First-principles data

DFT-r2SCAN predicts that calcium silver silicide (Ca3AgSi3) [C2/m] has an average QTAIM atomic volume of Ca of 14.6 Å^3, an average QTAIM atomic volume of Ag of 24.4 Å^3 and an average QTAIM atomic volume of Si of 29.9 Å^3.
r2SCAN+rVV10 predicts that C13H10Cl2N2O [P-1] has a V/N of 10.5 Å³/atom.
WC gives francium silver indium chloride (Fr2AgInCl6) [Fm-3m] a m_e* of 0.26 m₀.
DFT-r2SCAN gives strontium lead actinium oxide (SrPbAc2O6) [R3] a distance to the convex hull of 49 meV per atom, a cohesive energy of 5.60 eV atom⁻¹, a mass per unit volume of 8.17 g/cm3 and a ΔE_f with SOC of -2.704 eV atom⁻¹.
r2SCAN + SOC predicts that BaAu2SnSeS3 [P1] (remark: The undoped crystal's own electrons and holes change the coefficient by 10 μV/K or more up to 10¹⁸ per cm³ at 900 K, and the second set's often at heavier doping and lower temperature too. Those values hang on the gap, and on giving electrons and holes the same relaxation time. r2SCAN usually makes a gap too narrow. HSE06 gives these bands a gap of 1.42 eV) has an undoped Seebeck coefficient at 600 K in the density-of-states scattering model of -399 uV/K and an undoped Seebeck coefficient at 900 K in the density-of-states scattering model of -163 uV/K.
r2SCAN+rVV10 gives non-crystalline 77HfO2·23BaO (remark: a learned potential made the glass) a mass density ρ_m of 8.170 g/cm3, a Young's modulus E of 97.355 GPa, an average cation coordination number of 6.427, an average nearest-neighbor bond length of 2.284 angstrom and a formation energy per atom of -3.653 eV atom⁻¹.
DFT-r2SCAN predicts that C40 TaGe2 [P6422] has a product of resistivity and electron mean free path along the least favourable axis of 19.8 ×10⁻¹⁶ Ω m².
r2SCAN+rVV10 gives Cu2O(110) with an InGaAs2(100) [zincblende (110)] overlayer a minimum distance across the interface d_min of 2.27 angstrom.
Experiment gives BaSe3 (P-421m) a thermal conductivity of 1.07 W/(m K) (polycrystal, 295 K, total thermal conductivity of a semiconductor). DFT-PBEsol predicts that barium triselenide [P-42_1m] has a lowest Γ-point phonon frequency excluding acoustic modes (imaginary reported as negative) of 59.25 cm-1, an orientation-averaged phonon thermal conductivity at 300 K of 1.142 W m-1 K-1, a lattice contribution to the thermal conductivity normal to the c axis at 300 K of 1.137 W m-1 K-1, a lattice thermal conductivity κ_L along c at 300 K of 1.151 W m-1 K-1 and a mean κ_lat of the monoisotopic crystal at T = 300 K of 1.149 W m-1 K-1.
r2SCAN + SOC gives electrons in PbTi(PO4)2 [C2/c] a Seebeck coefficient (1e+18 cm⁻³ doping, 300 K) of -727 uV/K, a Seebeck coefficient (1e+19 cm⁻³ doping, 300 K) of -529 uV/K, a Seebeck coefficient (1e+20 cm⁻³ doping, 300 K) of -331 uV/K and a Seebeck coefficient (1e+21 cm⁻³ doping, 300 K) of -138 uV/K.
r2SCAN+rVV10 gives InGaP2(112) [zincblende (110)] with a ScVO4(101) overlayer an interfacial work of separation of 0.53 J m-2, a minimum distance across the interface d_min of 2.11 angstrom and an interfacial dipole of -0.90 eV.
r2SCAN with HSE06 band edges gives O_{i} in bismuth aluminum oxide (Bi2Al4O9) [Pbam] (in the growth environment that most promotes this defect) (remark: further charges may be stable) a defect formation energy E^f for a mid-gap Fermi level of 1.30 eV.